{"formula": "V2Mn3Si3O12", "sg": "P-1", "xc": "HSE06", "calculated smallest direct band-gap energy E_g,dir [eV]": 2.99}
{"formula": "Ti2Pt9Zn", "sg": "P4/mmm", "xc": "r2SCAN", "number of 3d electrons per titanium atom in filled states": 2.8, "E_F-referenced center of mass of the occupied Ti 3d partial DOS [eV]": -3.09, "number of 5d electrons per platinum atom in filled states": 9.0, "E_F-referenced center of mass of the occupied Pt 5d partial DOS [eV]": -3.69, "number of 3d electrons per zinc atom in filled states": 10, "E_F-referenced center of mass of the occupied Zn 3d partial DOS [eV]": -7.12}
{"formula": "AlReSi", "sg": "I4mm", "xc": "r²SCAN+rVV10", "energy relative to competing phases [meV/atom]": 14}
{"formula": "mohite (SnCu2S3)", "xc": "rev-vdW-DF2", "cell volume per atom [A^3/atom]": 20.3, "experimental value": "volume 20.06 Å³/atom (293 K, diffraction)"}
{"formula": "AlAuHo", "sg": "Pnma", "xc": "r2SCAN", "Ho 5d PDOS at E_F (states/eV/Ho atom)": 0.76, "Au 5d PDOS at E_F (states/eV/Au atom)": 0.081, "Al 3p PDOS at E_F (states/eV/Al atom)": 0.41}
{"formula": "MoCuO4-III", "case": "Li_Mo center, 1 out of 4", "xc": "PBEsol+DMFT", "remark": "not the ground state", "largest persistent d-electron local moment in the paramagnet [μB]": 0.648, "largest instantaneous d-shell magnetic moment [μB]": 0.966}
{"formula": "orthorhombic CaCl2", "sg": "Pnnm", "case": "holes", "xc": "r²SCAN + spin-orbit coupling", "thermopower S with 1e+18 carriers/cm³ at 600 K [uV/K]": 836, "thermopower S with 1e+19 carriers/cm³ at 600 K [uV/K]": 638, "thermopower S with 1e+20 carriers/cm³ at 600 K [uV/K]": 440, "thermopower S with 1e+21 carriers/cm³ at 600 K [uV/K]": 247}
{"formula": "ZrCu3Cs2F12", "sg": "R-3m", "xc": "r2SCAN", "pressure derivative of the band gap [meV/GPa]": -5.9, "calculated ∂E_g/∂(ln V) [eV]": 0.23, "calculated dE_g^dir/d ln V [eV]": 0.25, "logarithmic volume derivative of the magnetic moment": -0.03, "bulk modulus under hydrostatic loading [GPa]": 38.2}
{"formula": "HfCaO", "sg": "P4/nmm", "xc": "r2SCAN", "E_f [eV per atom]": -1.96}
{"formula": "Pt7Nb", "sg": "C2/m", "xc": "r2SCAN", "calculated SOC-corrected band gap [eV]": 0.00}
{"formula": "amorphous Hf80Zr13Y7 oxide", "xc": "r²SCAN with HSE06's shift", "remark": "a learned potential made the glass", "calculated optical band gap (Tauc) [eV]": 5.403, "refractive index at 633 nm": 2.092}
{"formula": "Sn4AgCo2", "sg": "R-3m", "xc": "HSE06", "lowest optical phonon frequency at Γ (imaginary shown as negative) [cm^-1]": 75.88}
{"formula": "CuLiSi", "sg": "P6_3/mmc", "xc": "r²SCAN, from the Fermi surface", "mean plasma frequency [eV]": 6.75}
{"formula": "non-crystalline Si0.62Al0.22Ca0.16O1.73", "xc": "r²SCAN+rVV10", "remark": "a learned potential made the glass", "mass density [g/cc]": 2.59}
{"formula": "TiFrTe2", "sg": "C2/c", "xc": "r²SCAN+rVV10", "electron density-of-states effective mass [m_e]": 4.2, "N_C (300 K) [cm⁻³]": 2.1e+20, "CB1–CB2 separation within the CBM spin channel [eV]": 0.41, "exchange splitting between the conduction band minima of the two spin channels [eV]": 0.26, "hole effective mass [m_e]": 7.4, "density-of-states mass m_d* for holes [m_e]": 7.3}
{"formula": "SnRh", "sg": "Pnma", "case": "(100) plane strained biaxially by +2.4%, remaining dimensions unchanged", "xc": "r2SCAN", "DOS near E_F (about ±0.2 eV) [states/eV per atom]": 0.391, "⟨σ_∥⟩ (tension positive) [GPa]": 5.471}
{"formula": "Ag2LaF6", "sg": "C2/m", "xc": "r2SCAN", "EFG V_zz (Ag) [×10²¹ V/m²]": 3.84, "η_Q(Ag)": 0.91, "EFG V_zz (La) [×10²¹ V/m²]": -5.64, "η_Q(La)": 0.25, "magnitude of e²qQ/h at the La site [MHz]": 28.1, "highest NQR transition frequency for La [MHz]": 5.99}
{"formula": "GaCuNi", "sg": "Cm", "xc": "r2SCAN", "number of 3d electrons per nickel atom in filled states": 8.9, "E_F-referenced center of mass of the occupied Ni 3d partial DOS [eV]": -1.93, "number of 3d electrons per copper atom in filled states": 9.7, "E_F-referenced center of mass of the occupied Cu 3d partial DOS [eV]": -3.49, "number of 4s electrons per gallium atom in filled states": 1.2, "E_F-referenced center of mass of the occupied Ga 4s partial DOS [eV]": -7.56}
{"formula": "AlPdMg", "sg": "Pnma", "xc": "r2SCAN", "(ρλ)_max (worst transport axis) [×10⁻¹⁶ Ω m²]": 17.9}
{"formula": "Al2InLa3", "sg": "P-3m1", "xc": "r2SCAN", "⟨q_Bader⟩(La) [e]": 1.13, "⟨q_Bader⟩(In) [e]": -1.13, "⟨q_Bader⟩(Al) [e]": -1.13}
{"formula": "Ni2Zr6N", "sg": "C2/m", "xc": "r2SCAN", "elastic stiffness constant C11 [GPa]": 197, "elastic stiffness constant C12 [GPa]": 80.6, "elastic stiffness constant C13 [GPa]": 97.0, "elastic stiffness constant C22 [GPa]": 229, "elastic stiffness constant C23 [GPa]": 93.9, "elastic stiffness constant C33 [GPa]": 185}
{"formula": "SrAu5Sb2", "sg": "Immm", "xc": "r2SCAN", "number of 5d electrons per gold atom in filled states": 9.7, "E_F-referenced center of mass of the occupied Au 5d partial DOS [eV]": -4.60, "number of 5s electrons per antimony atom in filled states": 1.8, "E_F-referenced center of mass of the occupied Sb 5s partial DOS [eV]": -9.70, "number of 5p electrons per antimony atom in filled states": 3.8, "E_F-referenced center of mass of the occupied Sb 5p partial DOS [eV]": -3.63}
{"formula": "Y2GeCl2", "sg": "R-3m", "case": "two-dimensional (2D) nanosheet, 2 layers thick", "xc": "rVV10", "cleavage energy [J/m2]": 0.27}
{"formula": "K2CeMgTe4", "sg": "P2/m", "xc": "HSE06", "calculated smallest direct band-gap energy E_g,dir [eV]": 1.49, "calculated SOC-corrected band gap [eV]": 1.06, "calculated minimum vertical band gap in the presence of SOC [eV]": 1.32}
{"formula": "FeCrYSi2", "sg": "I-4m2", "xc": "r2SCAN", "elastic stiffness constant C11 [GPa]": 207, "elastic stiffness constant C12 [GPa]": 110, "elastic stiffness constant C13 [GPa]": 79.2, "elastic stiffness constant C33 [GPa]": 218, "elastic stiffness constant C44 [GPa]": 99.9, "elastic stiffness constant C66 [GPa]": 114}
{"formula": "Ag6CaSi2", "sg": "P4/mmm", "xc": "LDA", "DOS near E_F (about ±0.2 eV) [states/eV per atom]": 0.276}
{"formula": "InMn8Nb3", "sg": "Cm", "xc": "r2SCAN", "free-carrier plasma frequency [eV]": 1.28, "v_F,rms [×10⁵ m/s]": 1.05, "product of resistivity and mean free path [×10⁻¹⁶ Ω m²]": 34.7, "minimum plasma frequency [eV]": 0.88, "ω_p,max [eV]": 1.76, "product of resistivity and electron mean free path along the most favourable axis [×10⁻¹⁶ Ω m²]": 20.3}
{"formula": "ordered AgInSe0.5S1.5", "sg": "C2", "case": "F_S center, 2b lattice site, (x, y, z) = (0, 0.25, 0.5), growth limit where this defect forms most easily", "xc": "r²SCAN+rVV10 with HSE06 band edges", "remark": "further charges may be stable", "defect formation energy of the +1 charge state for E_F at the valence band edge [eV]": 0.34, "defect formation energy of the -1 charge state for E_F at the valence band edge [eV]": 2.86}
{"formula": "Fe3Hf2Sc", "sg": "P4/mmm", "xc": "r2SCAN", "Hf–Fe nearest-neighbor distance [Å]": 2.65, "Sc–Fe nearest-neighbor distance [Å]": 2.73}
{"formula": "Mg3SiO4F2 norbergite", "xc": "r2SCAN", "frequency of the most intense IR-active phonon [cm^-1]": 882, "IR intensity of the most intense mode [km/mol]": 636, "total IR intensity [km/mol]": 4898, "maximum polar-mode LO frequency ω_LO [cm^-1]": 1057}
{"formula": "SnGeO4", "sg": "Cmmm", "case": "Al on Sn's site", "xc": "r²SCAN with HSE06 band edges", "remark": "further charges may be stable", "unpaired electron count at charge 0": 1, "unpaired electron count at charge -1": 0.00}
{"formula": "ScLu15O24", "sg": "C2", "case": "calculated at 300 K", "xc": "r2SCAN", "heat-carrier mean free path (median) [nm]": 160, "median v_g of heat-carrying phonons [km/s]": 2.6, "median heat-carrier lifetime [ps]": 43}